{"formula": "Ni₂AuSn₄", "sg": "R-3m", "xc": "PBEsol + spin-orbit coupling", "phonon energy at which the cumulative resistivity at 77 K reaches 50% of its total [meV]": 11}
{"formula": "LaMg (100)/BaNbO₃ (100) junction", "xc": "r²SCAN+rVV10", "work of interfacial separation [J/m²]": 3.00, "shortest distance across the interface [Å]": 2.63, "contact potential difference [eV]": 0.03}
{"formula": "C17H16O2S", "sg": "P-1", "xc": "r²SCAN+rVV10", "convex hull distance ΔE_hull [meV atom⁻¹]": 178, "atomisation energy per atom [eV/atom]": 5.03, "density [g/cm³]": 1.43}
{"formula": "La₂Ir₃PtAl₄", "sg": "P-4m2", "xc": "r2SCAN", "worst-axis ρ0λ [×10⁻¹⁶ Ω m²]": 21.4}
{"formula": "La₃Hf₂N₆", "sg": "I4/mmm", "xc": "r2SCAN", "cell volume per atom [Å³/atom]": 16}
{"formula": "HgMg₂Te₃", "sg": "Imm2", "xc": "PET-OMAD-S (machine-learned potential)", "polycrystalline shear modulus in the Voigt-Reuss-Hill approximation [GPa]": 8.45, "VRH Young's modulus [GPa]": 23.60, "Poisson's ratio (Voigt–Reuss–Hill average)": 0.397, "vL (polycrystal) [km/s]": 3.090, "S-wave velocity of the polycrystalline material [km/s]": 1.276, "θD from elastic constants [K]": 133.1}
{"formula": "AuAsTe", "sg": "Ima2", "xc": "r²SCAN+rVV10", "formation energy from the elements [eV/atom]": 0.0}
{"formula": "UCoGa₅", "sg": "P4/mmm", "case": "[001] axis strained uniaxially by +1%", "measured": "unstrained UCoGa5 (P4/mmm): volume = 17.21 Å³/atom (diffraction)", "xc": "r²SCAN+SOC", "cell volume per atom [Å³/atom]": 17}
{"formula": "Ca2RhZn3", "sg": "R-3m", "case": "(10-11) surface", "xc": "r2SCAN", "surface energy γ [J/m²]": 0.8}
{"formula": "TaMoNi₆", "sg": "Pmm2", "xc": "r2SCAN", "formation energy from the elements [eV/atom]": -0.2}
{"formula": "Sc₃ZrCu₂", "sg": "P4/mmm", "case": "under biaxial strain of -1.2% in the (001) plane", "xc": "PET-OMat-S (machine-learned potential)", "cell volume per atom [Å³/atom]": 19}
{"formula": "PrCuSn₂", "sg": "Cmcm", "xc": "r2SCAN", "worst-axis ρ0λ [×10⁻¹⁶ Ω m²]": 60.1}